Task: estimate the r2SCAN result for ZrTe (P-6m2) (+1.2% uniaxial strain along [11-20]).
Answer: lattice constant a 3.809 Å, lattice constant c 3.854 Å, density 7.447 g/cm³, mean distance to the nearest neighbour 2.925 Å, shortest distance from Zr to its first shell of neighbours 2.925 Å and longest distance from Zr to its first shell of neighbours 2.933 Å
Experiment gives unstrained ZrTe (P-6m2) a = 3.763, c = 3.862 Å (diffraction).

Q: What does r2SCAN give for WV2C3 (Amm2)?
A: The volume is 9.7 Å³/atom.

Task: estimate the DD-RSH-CAM result for a Ge-on-Mg antisite defect in MgGeAs2 (I-42d).
Answer: emission width at 300 K (hole capture at charge +1) 0.28 eV

Task: estimate the r2SCAN result for LuCoC (P4_2/mmc).
Answer: magnetic moment 0.00 μB/atom